Compound & Space group & Case & Functional & Remark & Result & measured \\
\hline
Al$_4$CO$_4$ & Cmc2$_1$ & uniaxial strain ε = +1% along [001] & PBEsol & - & energy relative to the unstrained cell 0.548 meV/atom; uniaxial stress, positive in tension 1.506 GPa & - \\
CoSO4 & Pnma & - & r2SCAN+U & - & Neel temperature 18 K; mean field temperature 23 K; Curie Weiss temperature -26 K; magnon bandwidth 4.2 meV; fastest magnon speed 2.4 km/s & Néel temperature = 12 K, Curie-Weiss temperature = -52 K (β) \\
Pd$_4$Cu$_3$Al$_2$ & P$\bar{3}$m1 & - & r2SCAN & - & states at the Fermi level per eV per atom of its element (Pd 4d) 0.11; states at the Fermi level per eV per atom of its element (Cu 3d) 0.077; states at the Fermi level per eV per atom of its element (Al 3p) 0.27 & - \\
RbI$_3$ & Pnma & 300 K & r2SCAN+rVV10 & - & lattice thermal conductivity (a) 0.30 W/(m K); lattice thermal conductivity (b) 0.23 W/(m K); lattice thermal conductivity (c) 0.28 W/(m K) & - \\
Sc$_3$Ni$_7$Zn$_2$ & R$\bar{3}$m & - & r2SCAN & - & plasma frequency 2.81 eV; rms Fermi velocity 2.82 ×10⁵ m/s; resistivity times mean free path 18.5 ×10⁻¹⁶ Ω m²; lowest plasma frequency 2.43 eV; highest plasma frequency 3.44 eV; resistivity times mean free path along best axis 13.2 ×10⁻¹⁶ Ω m² & - \\
ZrGeO4 & I41/a & Ge 3d core level, reference: germanium, in space group 227 & r2SCAN & - & binding energy from the valence band top 28.67 eV; binding energy shift -0.69 eV; initial state part of the shift -1.64 eV; screening part of the shift 0.95 eV & - \\
Ga$_2$Se$_3$ & R$\bar{3}$m & - & r2SCAN+rVV10 & - & barrier to sliding 3.05 meV/Å² & - \\
LuPdAs & P$\bar{6}$2m & - & r2SCAN & - & field gradient Vzz (Lu) 4.61 ×10²¹ V/m²; field gradient's asymmetry (Lu) 0.77; quadrupole coupling size (Lu) 389 MHz; highest NQR line (Lu) 78.1 MHz & - \\
HgHfF$_6$ & Fm$\bar{3}$m & - & PET-MAD-S 1.6 (machine-learned potential) & - & lowest optical phonon at the zone centre (negative if imaginary) -38.87 cm⁻¹ & - \\
cubic diamond (C) & - & native carbon interstitial complexed with hydrogen at an interstitial site (C$_\text{i}$–H$_\text{i}$) & HSE06 & - & binding energy (positive if they attract) (C_i(0) + H_i(+1) → C_i–H_i(+1)) 3.55 eV; binding energy (positive if they attract) (C_i(0) + H_i(0) → C_i–H_i(0)) 4.00 eV; binding energy (positive if they attract) (C_i(0) + H_i(-1) → C_i–H_i(-1)) 3.69 eV & - \\
Ca2CuRuO6 & P21/c & - & r2SCAN & - & rms displacement along one axis at 0 K (Ca) 0.048 Å; rms displacement along one axis at 0 K (Cu) 0.037 Å; rms displacement along one axis at 0 K (Ru) 0.031 Å; rms displacement along one axis at 0 K (O) 0.057 Å & - \\
Cu$_2$ZnSiTeS$_3$ & Cm & conduction electrons & r2SCAN with spin–orbit coupling & - & Seebeck coefficient at 900 K (doping 1e+18 per cm³) -547 μV/K; Seebeck coefficient at 900 K (doping 1e+19 per cm³) -357 μV/K; Seebeck coefficient at 900 K (doping 1e+20 per cm³) -193 μV/K; Seebeck coefficient at 900 K (doping 1e+21 per cm³) -95 μV/K & - \\
AuCu & Pm$\bar{3}$m & - & PBEsol & - & density of states within about 0.2 eV of the Fermi level 0.288 states/eV per atom; mean Fermi velocity 12.42 10⁵ m/s; energy relative to the I41/amd structure -13.36 meV/atom & - \\
Sr$_4$Bi$_2$O & P2$_1$/m & conduction electrons & HSE06 with spin–orbit coupling & - & highest power factor over relaxation time (300 K) 0.85 ×10¹⁰ W/(m K² s); highest power factor over relaxation time (600 K) 3.6 ×10¹⁰ W/(m K² s); highest power factor over relaxation time (900 K) 9.7 ×10¹⁰ W/(m K² s) & - \\
Sr5(PO4)3Br & P63/m & - & r2SCAN & - & shear modulus 39.7 GPa; Young's modulus 101 GPa; Poisson ratio 0.27; density 4.28 g/cm³; hydrostatic bulk modulus 70.3 GPa; universal anisotropy index 0.13 & - \\
CaNb4VO12 & P1 & - & r2SCAN+U & - & magnetic moment 0.00 μB per atom & - \\
K$_4$MgF$_6$ & R$\bar{3}$c & - & the Bethe-Salpeter equation (on r2SCAN's bands) & - & binding energy of the lowest singlet exciton by the Bethe-Salpeter equation 1.696 eV; height of the lowest singlet exciton above the lowest triplet 146.9 meV; best-polarised oscillator strength of the first bright exciton 4.8 per nm³; total oscillator strength of the first bright exciton 3.17 per nm³; separation of the lowest singlet from the first that isn't dark 67 meV; height of the first bright exciton above the lowest singlet 67 meV & - \\
Na2UHf2Te6 & C2/m & - & r2SCAN+rVV10 & - & plasma frequency 2.02 eV; rms Fermi velocity 3.67 ×10⁵ m/s; resistivity times mean free path 46.7 ×10⁻¹⁶ Ω m²; lowest plasma frequency 0.84 eV; highest plasma frequency 2.41 eV; resistivity times mean free path along best axis 33.5 ×10⁻¹⁶ Ω m² & - \\
MnCo3 & P-6m2 & - & r2SCAN & - & site moments (Mn) 3.44 μB & Co0.75Mn0.25 (alloy, Fm-3m): ordered moment = 0.21 μB (for Mn, average moment) \\
YMgZn$_{11}$ & C2/m & - & r2SCAN & - & mean Bader charge (Y) 1.60 e; mean Bader charge (Mg) 1.54 e; mean Bader charge (Zn) -0.29 e & - \\
ordered LaZr$_{0.5}$Ti$_{0.5}$Ge & P$\bar{4}$m2 & - & BEEF-vdW & doubtful: it includes the strain energy of another functional's geometry & formation energy -0.61 eV per atom & - \\
NiGeP$_3$ & Cc & - & r2SCAN & metallic, and in good metals electrons carry most of the heat & bulk over shear modulus 1.69; longitudinal sound speed 6.55 km/s; transverse sound speed 3.77 km/s; mean sound speed 4.19 km/s; Debye temperature 495 K; minimum lattice thermal conductivity 1.2 W/(m K) & - \\
Ba$_5$In$_4$Sb$_6$ & Pmmn & - & HSE06 & - & calculated least direct gap 0.76 eV; calculated band gap with spin-orbit coupling 0.67 eV; calculated least direct gap with spin-orbit coupling 0.69 eV & - \\
Li$_2$PuCl$_6$ & P4$_2$/mnm & - & r2SCAN & - & effective density of valence states at 300 K 2.8e+20 per cm³; distance to the next valence band of its spin 0.00 eV; distance to the valence top of the other spin 0.31 eV & - \\